Simulation summary

BaSiF (space group R-3m) by DFT (r2SCAN) → main component Vzz of the EFG tensor at Ba -0.65 ×10²¹ V/m², η of the EFG at Ba 0.00, magnitude of CQ(Ba) 3.73 MHz, highest zero-field quadrupole resonance frequency of the Ba nuclei 1.86 MHz, main component Vzz of the EFG tensor at Si -3.87 ×10²¹ V/m², η of the EFG at Si 0.00
Ir4Zn3Sn (space group I4/mmm) by DFT (r2SCAN) → average volume per atom 14.3 Å³/atom
InMnGaF6 (space group P312), +3% biaxial strain in the (0001) plane, other dimensions held by hybrid DFT (HSE06) → maximum distance from F to its first-shell neighbors 2.167 Å
(100) YTaN2O surface (space group Pnma), slab thickness = 5.7 Å by DFT (PBEsol) → calculated bandgap energy 2.06 eV; vs lab value: bulk YTaN2O (alloy, Pnma): band gap = 2.1 eV (diffuse reflectance)